Computed values

BeTe in F-43m | PBEsol | compression modulus 60 GPa; vs lab value: bulk modulus 66.8 GPa
CaCN2 in R-3m | SevenNet-l3i5 (machine-learned potential) | compression modulus 72 GPa
rock-salt CdTe in Fm-3m | PBEsol | compression modulus 57 GPa; vs lab value: bulk modulus 68.7 GPa (6-coordinate, high-pressure phase)
PrOs4Si2 in P42/mnm, no. 136 | PBE | compression modulus 230 GPa
Hf2TiC3 in P-3m1, no. 164 | SevenNet-0 (machine-learned potential) | compression modulus 247 GPa
B2 RhY | PBEsol | compression modulus 121 GPa
IrCo3Si4 in R3, no. 146 | GFN1-xTB (tight binding) | compression modulus 172 GPa
Li6Cd3As4 in R3m | r2SCAN | compression modulus 47 GPa
YScCu2 in Fm-3m, no. 225 | PBEsol | compression modulus 86 GPa
TiNiAs in F-43m, no. 216 | r2SCAN | compression modulus 157 GPa
InAlO3 in R3m, no. 160 | PET-OMAD-S+D3(BJ) (machine-learned potential) | compression modulus 199 GPa
CrOs3 in P63/mmc, no. 194 | r2SCAN | compression modulus 388 GPa
ordered Sn0.5Si0.5O2 in Cmmm, no. 65 | PBEsol | compression modulus 241 GPa
Pd3Cu3Sn2 in P-6m2, no. 187 | PBEsol | compression modulus 152 GPa
CsZnBi in P63/mmc, no. 194 | r2SCAN+rVV10 | compression modulus 24 GPa
Ti2NbCN2 in P3m1, no. 156 | PBEsol (remark: doubtful) | compression modulus 300 GPa
rutile IrO2 | PBEsol | compression modulus 301 GPa
ordered Ge0.5Si0.5C in P-4m2, no. 115 | PBEsol | compression modulus 204 GPa
Ti in Fm-3m | PBEsol | compression modulus 115 GPa; vs lab value: Ti (P63/mmc): bulk modulus 110 GPa (polycrystal, 99.0% Ti, annealed bar)
CsCl-type YAg | LDA | compression modulus 82 GPa; vs lab value: bulk modulus 70.1 GPa (single crystal, from measured single-crystal elastic constants)
Ba5P4 in Cmce, no. 64 | r2SCAN+rVV10 | compression modulus 39 GPa
Sc3Ni2CuAl3 in P-62m | r2SCAN | compression modulus 112 GPa
La3Pd4Ge4 in Immm, no. 71 | r2SCAN | compression modulus 101 GPa
YSc2ZrN4 in I4/mmm, no. 139 | r2SCAN | compression modulus 214 GPa
fcc Pb | PBEsol | compression modulus 48 GPa; vs lab value: bulk modulus 42 GPa (adiabatic)
Cr in Im-3m | PBE | compression modulus 259 GPa; vs lab value: bulk modulus 160 GPa (bcc)
zinc-blende LiI in F-43m, no. 216 | PBEsol | compression modulus 16 GPa; vs lab value: LiI (Fm-3m): bulk modulus 17.26 GPa (298 K, isothermal)
EuAcBe2Si2 in P63/mmc | r2SCAN | compression modulus 69 GPa
W7In in P4/mmm, no. 123, non-spin-polarized | r2SCAN | compression modulus 278 GPa
rock-salt TaC | SevenNet-l3i5 (machine-learned potential) | compression modulus 326 GPa; vs lab value: bulk modulus 283 GPa (rock salt, single crystal, from measured single-crystal elastic constants)
KNa3U4O12 in Im-3, no. 204 | r2SCAN+U | compression modulus 106 GPa
zircon LuVO4 | PBEsol | compression modulus 147 GPa; vs lab value: bulk modulus 147 GPa (powder, high-pressure X-ray diffraction in methanol-ethanol)